Computed values

PBEsol gives RbBrF2 (space group R-3m) (remark: without LO-TO splitting) a highest optical phonon frequency at Γ of 457 cm-1.

HSE06 predicts that In3Al2SbTe6 (space group C2/m) has a calculated energy gap of 0.0 eV.

PBEsol gives the (100) surface of imiterite (Ag2HgS2) (space group P21/c) (11.6 Å film) a surface IP of 5.5 eV.

r²SCAN gives CdAlBiTe (space group R3m) a r2SCAN phonon thermal conductivity in the a direction at 300 K from Boltzmann transport theory of 7.04 W/(m K), a phonon thermal conductivity along b at 300 K from r²SCAN Boltzmann transport calculations of 7.04 W/(m K), a lattice thermal conductivity along [001] at 300 K obtained by solving the BTE with r2SCAN force constants of 6.11 W/(m K), a thermal-conductivity-weighted median phonon mean free path at 300 K from r2SCAN BTE calculations of 100.0 nm, a directionally averaged lattice thermal conductivity κ_l at 300 K for a monoisotopic composition (Peierls–Boltzmann equation, r2SCAN) of 6.82 W/(m K) and a 4ph scattering rate Γ_4ph normalised by the total rate for heat-carrying modes at 300 K (BTE with r2SCAN force constants) of 24.0 %.

a hybrid's calculation of manganese's light (HSE06 ΔSCF on r²SCAN+U's structure, scaled to measurement) gives MgZnS2 (space group P-4m2) a Mn²⁺ photoluminescence (PL) energy of 2.181 eV.

r²SCAN+rVV10 gives AgCuZnAlSe4 (space group I-4) a decomposition energy ΔE_d (compound minus competing phases) of 56 meV atom⁻¹ and an electronic DOS g(E_F) of 0.78 per eV per atom.

r²SCAN shifted to the HSE06 gap predicts that NaSr3TaO6 (space group R-3c) has a threshold energy for direct absorption of 1 per micrometer of 5.66 eV, a calculated E_onset − E_g of 0.20 eV, a threshold energy for direct absorption of 10 per micrometer of 5.83 eV, an absorption coefficient at 589 nm from direct transitions of 0.00 per μm and an ideal solar cell efficiency for a 0.5 μm thick absorber with direct absorption only of 0.0 %.

r²SCAN with HSE06 band edges gives antisite cadmium on the sodium sublattice in Na4CdU3N8 (space group R-3m) (site 3a at 0 0 0, in equilibrium with the phases into which the crystal would decompose) a formation energy at the VBM for charge state +1 of -0.27 eV and a formation energy at the VBM for charge state 0 of 1.16 eV.

HSE06 gives a substitutional lead impurity at the titanium site in ramsdellite-type TiO2 (1 in 8) a calculated maximum gap around the Fermi energy of 3.639 eV and a calculated highest occupied to lowest unoccupied eigenvalue gap of 3.639 eV. As measured, undoped TiO2 (phase not stated) has a band gap of 3.0 eV (298 K).

HSE06 gives YbInBr4 (space group P2/m) a max abs(m) in Yb atomic spheres of 0.64 μB and a max abs(m) in In atomic spheres of 0.12 μB.

r²SCAN gives Pt2AuTe3 (space group P-3m1) a DOS at the Fermi level (SOC included) of 0.38 per eV per atom.

r²SCAN gives CsCl-type CaHg (space group Pm-3m) an ε_2^inter(3 eV) of 4.9 and an ε_2^inter(5 eV) of 5.5.

r²SCAN predicts that LaAuO3 (space group Pbcm) has a K/μ of 2.28, a speed of longitudinal sound waves of 4.67 km/s, a transverse acoustic velocity of 2.46 km/s, an average sound velocity of 2.75 km/s, a θ_D of 331 K and a minimum lattice thermal conductivity of 0.87 W/(m K).

r²SCAN+rVV10 predicts that C17H12BrFN2O2 (space group P-1) has a splitting of the top two valence bands of 0.15 eV.

r²SCAN predicts that Ca4Mg3H14 (space group P-62m) (remark: signs depend on the cell's orientation) has a piezoelectric matrix element d11 (strain-charge form) of -8.5 pC/N.

r²SCAN gives LuAlO2F2 (space group C2/c) an ion-clamped dielectric constant (r²SCAN) of 2.95.

r²SCAN predicts that HoPtGa (space group Pnma) has a C11 of 158 GPa, a C12 of 90.6 GPa, a C13 of 94.9 GPa, a C22 of 211 GPa, a C23 of 113 GPa and a C33 of 194 GPa.

r²SCAN predicts that Eu2NiRhIn4 (space group Amm2) has a mean atoms-in-molecules (AIM) basin volume for Eu of 20.6 Å³, a mean atoms-in-molecules (AIM) basin volume for Ni of 18.2 Å³, a mean atoms-in-molecules (AIM) basin volume for Rh of 23.1 Å³ and a mean atoms-in-molecules (AIM) basin volume for In of 24.3 Å³.

r²SCAN with spin–orbit coupling predicts that n-type conduction in Ba5Sb4 (space group Cmce) (remark: The undoped crystal's own electrons and holes change the coefficient by 10 μV/K or more up to 10¹⁹ per cm³ at 600 K and up to 10²⁰ at 900 K, and the second set's often at heavier doping and lower temperature too. Those values, of which some even have their sign reversed, hang on the gap, and on giving electrons and holes the same relaxation time. r2SCAN usually makes a gap too narrow. HSE06 gives these bands a gap of 0.69 eV) has a thermoelectric power at 900 K and a carrier density of 1e+18 cm⁻³ of 57 μV K⁻¹, a thermoelectric power at 900 K and a carrier density of 1e+19 cm⁻³ of 2 μV K⁻¹, a thermoelectric power at 900 K and a carrier density of 1e+20 cm⁻³ of -288 μV K⁻¹ and a thermoelectric power at 900 K and a carrier density of 1e+21 cm⁻³ of -170 μV K⁻¹.

r²SCAN+rVV10 gives C26H18F8N4O8 (space group P-1) an E above hull of 287 meV atom⁻¹, a cohesive energy (E_coh) of 5.09 eV per atom and a density ρ of 1.85 g/cm^3.

r²SCAN predicts that ordered YIn0.8Al0.2 (space group P4/mmm) has a lightness (L*) of 82, an a* (CIELAB colour) of 1, a yellowness (b*) of -1 and a CIELAB chroma of 1.

HSE06 predicts that K3OsNb2O9 (space group P63/mmc) has a calculated smallest direct band-gap energy E_g,dir of 1.91 eV.

r²SCAN predicts that Nb3Se4 (space group P63/m) (at 600 K) (remark: metallic, and in good metals electrons carry most of the heat; by r2SCAN, their part is 1.9 W/(m K) at 300 K; the lattice part leaves out scattering by electrons, so may be too high) has a lattice thermal conductivity κ_L in the a direction of 1.5 W/(m K), a b-axis lattice thermal conductivity of 1.5 W/(m K) and a κ_L,c of 4.1 W/(m K).

r²SCAN shifted to the HSE06 gap gives alpha-CuMoO4 a n (λ = 589 nm, E at 41° to b) of 1.98, a 589 nm refractive index for polarization 35° off the c-axis of 2.03 and a real part of the refractive index at 589 nm with the electric field 35° off the a axis of 2.06.